Q: What does r2SCAN give for Mg4NiIr (#123)?
A: The atomic volume is 16.6 Å^3/atom.

Task: estimate the PET-OMat-S (machine-learned potential) result for zinc germanium dinitride (ZnGeN2) (#194).
Answer: atomic volume 13.8 Å^3/atom
As measured, ZnGeN2 (Pna21) has a volume of 11.40 Å³/atom (diffraction).

Task: estimate the N12 result for InGa4P3Sb2 (Imm2) (+1.6% uniaxial strain along [001]).
Answer: atomic volume 24.2 Å^3/atom

Q: What does r2SCAN give for NaInOSe (Pmc21)?
A: The atomic volume is 23.1 Å^3/atom.

Task: estimate the MACE-MPA-0 (machine-learned potential) result for Fe7GaAl4 (P-3m1).
Answer: atomic volume 12.4 Å^3/atom

Task: estimate the r2SCAN result for YIrPO (#129).
Answer: atomic volume 15.6 Å^3/atom

Q: What does r2SCAN+rVV10 give for Ba2AuInO4 (#123)?
A: The atomic volume is 18.2 Å^3/atom.

Q: What does PET-MAD-S 1.6 (machine-learned potential) give for Hg3SSe2 (P3m1) (-2.4% uniaxial strain along [11-20])?
A: The atomic volume is 28.4 Å^3/atom.

Task: estimate the r2SCAN+SOC result for Ca3Zn3BiAs2H3 (#146).
Answer: atomic volume 18.2 Å^3/atom

Task: estimate the r2SCAN result for MoRh2Pt2 (C2/m).
Answer: atomic volume 14.6 Å^3/atom

Q: What does PBE+D3 give for ScSI (#59)?
A: The atomic volume is 28.6 Å^3/atom.

Task: estimate the r2SCAN+rVV10 result for SrBi2Te4 (#166).
Answer: atomic volume 35.8 Å^3/atom

Q: What does GAM give for LaIrPt (#187)?
A: The atomic volume is 23.2 Å^3/atom.

Q: What does r2SCAN give for ZrFeRu2C (P4/mmm)?
A: The atomic volume is 13.0 Å^3/atom.

Task: estimate the r2SCAN result for Cs3AlO3 (#14).
Answer: atomic volume 23.7 Å^3/atom

Q: What does r2SCAN give for PbSnBeSe3 (#107)?
A: The atomic volume is 25.6 Å^3/atom.

Task: estimate the OFR2 result for Nb3Co2Cu (#164).
Answer: atomic volume 14.0 Å^3/atom

Q: What does PET-OMAD-S+D3(BJ) (machine-learned potential) give for HfGeSeTe3 (#36) (pressure: 6 GPa)?
A: The atomic volume is 22.8 Å^3/atom.

Task: estimate the PBEsol result for Cs3RbLi2P2 (#6).
Answer: atomic volume 33.0 Å^3/atom

Q: What does r2SCAN give for Sc2MgPd4Al (P4/mmm)?
A: The atomic volume is 16.4 Å^3/atom.

Q: What does HISS give for TiWPtAl3 (#38)?
A: The atomic volume is 14.9 Å^3/atom.

Q: What does r2SCAN+rVV10 give for Na3USe4 (#65)?
A: The atomic volume is 25.2 Å^3/atom.

Task: estimate the LDA result for Sc4Au3Tl (R-3m) (at 3 GPa).
Answer: atomic volume 18.6 Å^3/atom

Q: What does r2SCAN+U give for Fe9Ti7O24 (#1)?
A: The atomic volume is 10.6 Å^3/atom.

Task: estimate the PET-OMAD-S (machine-learned potential) result for Cs2SiS3 (C2/m) (-1.5% uniaxial strain along [010]).
Answer: atomic volume 32.0 Å^3/atom

Q: What does PBEsol give for SrCaAu2Ga2 (C2/m)?
A: The atomic volume is 22.5 Å^3/atom.

Q: What does r2SCAN give for Ag2W3Mo3O16 (#5)?
A: The atomic volume is 11.7 Å^3/atom.

Task: estimate the PBEsol result for Bi2Te5 (#43).
Answer: atomic volume 35.8 Å^3/atom

Q: What does GFN1-xTB (tight binding) give for 2H-tungsten(IV) selenide (+3% [11-20] uniaxial strain)?
A: The atomic volume is 19.3 Å^3/atom.
As measured, unstrained WSe2 (P63/mmc) has a volume of 20.26 Å³/atom (diffraction).

Task: estimate the r2SCAN result for Sr5Rh2Ag2 (#64).
Answer: atomic volume 30.2 Å^3/atom

Task: estimate the vdW-DF-cx result for Pt3PdSi2 (Cm).
Answer: atomic volume 15.5 Å^3/atom

Task: estimate the SOGGA result for Hg4Ag (#87).
Answer: atomic volume 20.6 Å^3/atom